With r2SCAN meta-GGA, we obtain for CuPdF6 in P-1 a cell volume per atom of 11.9 Å3/atom. With DFT (PBE), we obtain for ferruccite (NaBF4) a cell volume per atom of 12.8 Å3/atom. Measurements on it find a volume of 12.11 Å³/atom (diffraction). Calculations on ZrPtGe in Pnma with r2SCAN meta-GGA yield a cell volume per atom of 17.1 Å3/atom. In the lab, ZrPtGe (Pnma) shows a volume of 16.91 Å³/atom (295 K, diffraction). Calculations on Al2Se3 in Pca21 with HSEsol yield a cell volume per atom of 26.5 Å3/atom. Experiment gives Al2Se3 (Cc) a volume of 24.63 Å³/atom (diffraction). Calculations on GaBAs2 in R3m (+0.8% biaxial strain in the (0001) plane) with PET-OMat-S (machine-learned potential) yield a cell volume per atom of 18.9 Å3/atom. With r²SCAN+rVV10, we obtain for BaCuGa3 in I4mm a cell volume per atom of 20.9 Å3/atom. Calculations on Tl2PoBr6 in Fm-3m with r²SCAN+rVV10 yield a cell volume per atom of 33.4 Å3/atom. With r²SCAN+rVV10, we obtain for Cs2AgMnCl6 in Fm-3m a cell volume per atom of 26.1 Å3/atom. With DFT (PBE), we obtain for CrV2O6 in P42/mnm a cell volume per atom of 9.9 Å3/atom. Calculations on rock-salt HfC in Fm-3m with r2SCAN meta-GGA yield a cell volume per atom of 12.5 Å3/atom. Calculations on Fr3Sb2Cl9 in P-6m2 with r²SCAN+rVV10 yield a cell volume per atom of 35.4 Å3/atom. With r²SCAN+rVV10, we obtain for Cs2ZnSi2As4 in P42/mcm a cell volume per atom of 26.3 Å3/atom. With r2SCAN meta-GGA, we obtain for RhPt in P4/mmm a cell volume per atom of 14.5 Å3/atom. Calculations on MoAl3 in Immm (no spin) with r2SCAN meta-GGA yield a cell volume per atom of 14.9 Å3/atom. When MoAl3 (Cm) is measured, the volume is 15.11 Å³/atom (diffraction). Calculations on Tl3InS4 in P-3m1 with r²SCAN+rVV10 yield a cell volume per atom of 24.2 Å3/atom. Calculations on RbAl2I7 in Fdd2 with DFT (PBE) yield a cell volume per atom of 89.7 Å3/atom.